Calculated properties

ZnNi4O5 (space group C2/m) by r2SCAN+U -> lattice vibrational entropy at 50 K 6 J/(mol K), lattice vibrational entropy at 100 K 36 J/(mol K), lattice vibrational entropy at 200 K 120 J/(mol K), lattice vibrational entropy at 298 K 194 J/(mol K), lattice vibrational entropy at 600 K 350 J/(mol K), lattice vibrational entropy at 1000 K 473 J/(mol K)
Co21Ge2B6 (space group Fm-3m) by r2SCAN -> lattice vibrational entropy at 50 K 35 J/(mol K), lattice vibrational entropy at 100 K 162 J/(mol K), lattice vibrational entropy at 200 K 447 J/(mol K), lattice vibrational entropy at 298 K 676 J/(mol K), lattice vibrational entropy at 600 K 1137 J/(mol K), lattice vibrational entropy at 1000 K 1494 J/(mol K)
MgGaAlSe4 (space group I-4) by r2SCAN+rVV10 -> lattice vibrational entropy at 50 K 29.4 J/(mol K), lattice vibrational entropy at 100 K 81.9 J/(mol K), lattice vibrational entropy at 200 K 168.7 J/(mol K), lattice vibrational entropy at 298 K 230.3 J/(mol K), lattice vibrational entropy at 600 K 346.5 J/(mol K), lattice vibrational entropy at 1000 K 434.7 J/(mol K)
RbIn3Cr2O8(OH)6 (space group R-3m) by r2SCAN -> lattice vibrational entropy at 50 K 49 J/(mol K), lattice vibrational entropy at 100 K 148 J/(mol K), lattice vibrational entropy at 200 K 333 J/(mol K), lattice vibrational entropy at 298 K 484 J/(mol K), lattice vibrational entropy at 600 K 822 J/(mol K), lattice vibrational entropy at 1000 K 1108 J/(mol K)
InIrSe3 (space group C2/m) by r2SCAN -> lattice vibrational entropy at 50 K 22.0 J/(mol K), lattice vibrational entropy at 100 K 64.5 J/(mol K), lattice vibrational entropy at 200 K 133.0 J/(mol K), lattice vibrational entropy at 298 K 179.0 J/(mol K), lattice vibrational entropy at 600 K 263.5 J/(mol K), lattice vibrational entropy at 1000 K 326.5 J/(mol K)
EuRu2Si2 (space group I4/mmm) by r2SCAN -> lattice vibrational entropy at 50 K 12.0 J/(mol K), lattice vibrational entropy at 100 K 42.0 J/(mol K), lattice vibrational entropy at 200 K 98.0 J/(mol K), lattice vibrational entropy at 298 K 139.5 J/(mol K), lattice vibrational entropy at 600 K 221.5 J/(mol K), lattice vibrational entropy at 1000 K 283.5 J/(mol K)
CsCuO (space group Cmcm) by r2SCAN+rVV10 -> lattice vibrational entropy at 50 K 24.3 J/(mol K), lattice vibrational entropy at 100 K 51.6 J/(mol K), lattice vibrational entropy at 200 K 88.2 J/(mol K), lattice vibrational entropy at 298 K 113.1 J/(mol K), lattice vibrational entropy at 600 K 161.7 J/(mol K), lattice vibrational entropy at 1000 K 198.9 J/(mol K)
RbLiCrO4 (space group P31c) by r2SCAN -> lattice vibrational entropy at 50 K 24.5 J/(mol K), lattice vibrational entropy at 100 K 63.0 J/(mol K), lattice vibrational entropy at 200 K 123.9 J/(mol K), lattice vibrational entropy at 298 K 170.8 J/(mol K), lattice vibrational entropy at 600 K 273.0 J/(mol K), lattice vibrational entropy at 1000 K 356.3 J/(mol K)
TlBiP2S6 (space group P21) by r2SCAN -> lattice vibrational entropy at 50 K 65 J/(mol K), lattice vibrational entropy at 100 K 141 J/(mol K), lattice vibrational entropy at 200 K 256 J/(mol K), lattice vibrational entropy at 298 K 338 J/(mol K), lattice vibrational entropy at 600 K 499 J/(mol K), lattice vibrational entropy at 1000 K 623 J/(mol K)
GdMoO4Cl (space group C2/m) by r2SCAN -> lattice vibrational entropy at 50 K 18.9 J/(mol K), lattice vibrational entropy at 100 K 58.1 J/(mol K), lattice vibrational entropy at 200 K 127.4 J/(mol K), lattice vibrational entropy at 298 K 179.2 J/(mol K), lattice vibrational entropy at 600 K 284.9 J/(mol K), lattice vibrational entropy at 1000 K 369.6 J/(mol K)
Ga2Se2S (space group Cc) by r2SCAN -> lattice vibrational entropy at 50 K 21.0 J/(mol K), lattice vibrational entropy at 100 K 60.5 J/(mol K), lattice vibrational entropy at 200 K 124.5 J/(mol K), lattice vibrational entropy at 298 K 168.5 J/(mol K), lattice vibrational entropy at 600 K 252.0 J/(mol K), lattice vibrational entropy at 1000 K 315.0 J/(mol K)
Na3BaSr2Sb3 (space group Amm2) by r2SCAN+rVV10 -> lattice vibrational entropy at 50 K 58.5 J/(mol K), lattice vibrational entropy at 100 K 159.3 J/(mol K), lattice vibrational entropy at 200 K 297.0 J/(mol K), lattice vibrational entropy at 298 K 382.5 J/(mol K), lattice vibrational entropy at 600 K 537.3 J/(mol K), lattice vibrational entropy at 1000 K 651.6 J/(mol K)
MgMn5Se6 (space group C2/m) by r2SCAN -> lattice vibrational entropy at 50 K 52 J/(mol K), lattice vibrational entropy at 100 K 169 J/(mol K), lattice vibrational entropy at 200 K 344 J/(mol K), lattice vibrational entropy at 298 K 457 J/(mol K), lattice vibrational entropy at 600 K 662 J/(mol K), lattice vibrational entropy at 1000 K 815 J/(mol K)
Cs2PbCl6 (space group Fm-3m) by r2SCAN+rVV10 -> lattice vibrational entropy at 50 K 77.4 J/(mol K), lattice vibrational entropy at 100 K 173.7 J/(mol K), lattice vibrational entropy at 200 K 305.1 J/(mol K), lattice vibrational entropy at 298 K 389.7 J/(mol K), lattice vibrational entropy at 600 K 542.7 J/(mol K), lattice vibrational entropy at 1000 K 657.0 J/(mol K)
Ba3Sc2F12 (space group P4/mbm) by r2SCAN -> lattice vibrational entropy at 50 K 39 J/(mol K), lattice vibrational entropy at 100 K 131 J/(mol K), lattice vibrational entropy at 200 K 311 J/(mol K), lattice vibrational entropy at 298 K 449 J/(mol K), lattice vibrational entropy at 600 K 724 J/(mol K), lattice vibrational entropy at 1000 K 937 J/(mol K)
ZrCr2 (space group Cmcm) by r2SCAN -> lattice vibrational entropy at 50 K 6.6 J/(mol K), lattice vibrational entropy at 100 K 28.2 J/(mol K), lattice vibrational entropy at 200 K 67.8 J/(mol K), lattice vibrational entropy at 298 K 95.1 J/(mol K), lattice vibrational entropy at 600 K 145.5 J/(mol K), lattice vibrational entropy at 1000 K 183.6 J/(mol K) [experiment: Zr0.3333Cr0.6667 (alloy, P63/mmc): standard entropy = 28.46 J/(mol K) (298 K, relaxation calorimetry from 1.8 K)]